DFT results

* Sr4SeO3 [Pm-3m, No. 221]: DFT-PBEsol hole effective mass mh* harmonically averaged over directions 0.636 m_0, VRH shear modulus G 45.82 GPa, Hill-averaged Young's modulus 112.3 GPa, largest normal-mode wavenumber at the simulation cell's Brillouin-zone center 288.7 cm^-1, ν (Hill average) 0.226, longitudinal wave velocity of the polycrystalline aggregate 5.223 km/s
* Sc2InYN4 [Cmmm]: DFT-r2SCAN (remark: doubtful) hole effective mass mh* harmonically averaged over directions 0.473 m_0
* niobia [P2/m, No. 10], uniaxial strain ε = -3% along [010]: DFT-r2SCAN hole effective mass mh* harmonically averaged over directions 1.739 m_0, σ (uniaxial, tension positive) -9.588 GPa
* Zn2MgS2Te [P3m1, No. 156], in the unit cell of CdZn2S2Te: DFT-r2SCAN hole effective mass mh* harmonically averaged over directions 0.317 m_0
* α-platinum(IV) oxide [P-3m1, No. 164], free-standing 2D crystal, layer count 1: DFT-PBEsol (remark: doubtful) hole effective mass mh* harmonically averaged over directions 2.723 m_0
* magnesia, biaxial ε∥ = -3.6%, (111) plane: LAK hole effective mass mh* harmonically averaged over directions 0.918 m_0, energy relative to the unstrained structure 36.14 meV per atom, mean in-plane stress σ∥ (positive = tensile) -18.05 GPa
* calcite calcium carbonate, +3% [0001] uniaxial strain, lateral dimensions fixed: DFT-PBEsol hole effective mass mh* harmonically averaged over directions 2.511 m_0, energy relative to the unstrained structure 2.273 meV per atom, σ (uniaxial, tension positive) 2.450 GPa
* ZrSiC2 [P3m1, No. 156], uniaxial strain ε = +1.2% along [11-20]: DFT-r2SCAN (remark: doubtful) hole effective mass mh* harmonically averaged over directions 0.334 m_0
* Rb2PtC2 [P-3m1], +3% biaxial strain in the (0001) plane: DFT-PBEsol (remark: doubtful) hole effective mass mh* harmonically averaged over directions 0.431 m_0
* Mg2CaSb2 [P-3m1, No. 164], P = 2 GPa: GLLB-SC hole effective mass mh* harmonically averaged over directions 0.260 m_0
* antifluorite sodium selenide [Fm-3m, No. 225], P = 2 GPa: DFT-PBEsol (remark: doubtful) hole effective mass mh* harmonically averaged over directions 0.728 m_0
* MgCa2C3N6 [C2/m, No. 12]: DFT-PBEsol hole effective mass mh* harmonically averaged over directions 0.958 m_0, VRH shear modulus G 22.77 GPa, Hill-averaged Young's modulus 62.57 GPa, largest normal-mode wavenumber at the simulation cell's Brillouin-zone center 2097 cm^-1, ΔH_mix relative to CaCN2 (R-3m) and MgCN2 (R-3m) 11.76 meV per atom, ν (Hill average) 0.374
* Ga2AlN3 [Cm]: AM05 hole effective mass mh* harmonically averaged over directions 0.516 m_0
* Ag3LiBr4 [Pm-3m, No. 221]: r2SCAN+D3(BJ) hole effective mass mh* harmonically averaged over directions 0.619 m_0, ΔH_mix relative to AgBr (Fm-3m) and LiBr (Fm-3m) 17.19 meV per atom
* lithium arsenide [Fm-3m, No. 225], in the unit cell of Li3Sb: revPBE+D3(BJ)+SOC hole effective mass mh* harmonically averaged over directions 0.315 m_0
* Cu3ScS3 [R-3, No. 148]: DFT (LDA) hole effective mass mh* harmonically averaged over directions 0.369 m_0
* BaAlGeH [P3m1]: DFT-r2SCAN (remark: doubtful) hole effective mass mh* harmonically averaged over directions 0.819 m_0
* Al3LuLa2O9 [P-3m1, No. 164]: DFT-PBE hole effective mass mh* harmonically averaged over directions 0.863 m_0
* LiBGeO4 [I-4, No. 82], biaxial ε∥ = +0.8%, (001) plane: r2SCAN+rVV10 (remark: doubtful) hole effective mass mh* harmonically averaged over directions 4.111 m_0
* tetragonal BaO2 [I4/mmm], at 10 GPa: DFT-r2SCAN hole effective mass mh* harmonically averaged over directions 2.909 m_0
* ordered Hf0.75Zr0.25S1.5Se0.5 [Pm, No. 6], biaxial ε∥ = +4.5%, (001) plane: PBE+D3(BJ) hole effective mass mh* harmonically averaged over directions 0.639 m_0, energy relative to the unstrained structure 40.08 meV per atom, mean in-plane stress σ∥ (positive = tensile) 6.051 GPa
* tetragonal strontium molybdate: DFT-PBEsol hole effective mass mh* harmonically averaged over directions 2.442 m_0, VRH shear modulus G 33.64 GPa, Hill-averaged Young's modulus 87.31 GPa, C11 120.2 GPa, C12 61.89 GPa, C13 46.10 GPa [measured: shear modulus 33 GPa, Young's modulus 87 GPa, C11 119 GPa (ultrasound velocities), C12 62 GPa (ultrasound velocities), C13 44.4 GPa (tetragonal)]
* rubidium dichloroiodide [R-3m, No. 166]: DFT-PBEsol hole effective mass mh* harmonically averaged over directions 1.246 m_0, VRH shear modulus G 4.94 GPa, Hill-averaged Young's modulus 13.00 GPa, C11 19.25 GPa, C12 10.64 GPa
* PbSO4 [Pmn21], on the lattice of CdSO4: DFT-PBE hole effective mass mh* harmonically averaged over directions 0.671 m_0
* BAlN2 [R3m, No. 160]: r2SCAN+D4 (remark: doubtful) hole effective mass mh* harmonically averaged over directions 0.692 m_0
* 3C-silicon carbide [F-43m, No. 216], uniaxial strain ε = +2% along [110]: revPBE+D3(BJ) hole effective mass mh* harmonically averaged over directions 0.500 m_0, energy relative to the unstrained structure 5.696 meV per atom, σ (uniaxial, tension positive) 8.943 GPa [measured: unstrained SiC (3C, F-43m): hole mass 0.45 m_e]
* B2NP [P3m1, No. 156]: RPBE hole effective mass mh* harmonically averaged over directions 0.326 m_0
* BInN2 [I-42d]: DFT-PBEsol (remark: doubtful) hole effective mass mh* harmonically averaged over directions 0.876 m_0
* ceria (CeO2) [Fm-3m], +1.5% biaxial strain in the (001) plane, other dimensions held: DFT-r2SCAN (remark: doubtful) hole effective mass mh* harmonically averaged over directions 1.454 m_0
* Ag2GeO2 [C2/c, No. 15], uniaxial strain ε = +2% along [001]: DFT-PBEsol hole effective mass mh* harmonically averaged over directions 0.837 m_0, energy relative to the unstrained structure 1.608 meV per atom, σ (uniaxial, tension positive) 1.867 GPa
* Al3AsSb2 [P3m1, No. 156], uniaxial strain ε = -1.5% along [0001]: WC hole effective mass mh* harmonically averaged over directions 0.193 m_0
* wurtzite BP [P63mc], +2.4% biaxial strain in the (11-20) plane, other dimensions held: DFT-PBE hole effective mass mh* harmonically averaged over directions 0.362 m_0